Sn3CaSe4 (#221)
functional: r²SCAN+rVV10
volume: 26.6 Å³/atom

Nb4TiB6 (#65)
functional: r2SCAN
volume: 10.6 Å³/atom

ScSbO4 (#13)
functional: r²SCAN+rVV10
volume: 11.7 Å³/atom

CrCo3 (P-6m2)
functional: OFR2
volume: 10.4 Å³/atom

Sn3Ge3S2Se2Te2 (#8)
functional: HSE06
remark: doubtful: it relaxed to a cell whose proportions differ from the given one's by over 8%
volume: 27.4 Å³/atom

BaZnSn (P-6m2)
functional: r2SCAN
volume: 31.7 Å³/atom
measured: BaZnSn (P63/mmc): volume = 31.37 Å³/atom (diffraction)

AlB4N5 (#44)
functional: GFN1-xTB (tight binding)
volume: 6.9 Å³/atom

Mo3TiB4 (#25)
functional: GAM
volume: 9.9 Å³/atom

Hf3V (Cmcm)
functional: r2SCAN
volume: 20.6 Å³/atom

SnFeNiMgSe4 (#59)
functional: r²SCAN+rVV10
volume: 21.7 Å³/atom

Ru2YLuSi2 (#99)
functional: MS-B86bl
volume: 18.8 Å³/atom

α-Zr2O9P2 (#12)
functional: r2SCAN
volume: 13.3 Å³/atom
measured: Zr2O9P2 (Cmce): volume = 13.06 Å³/atom (diffraction)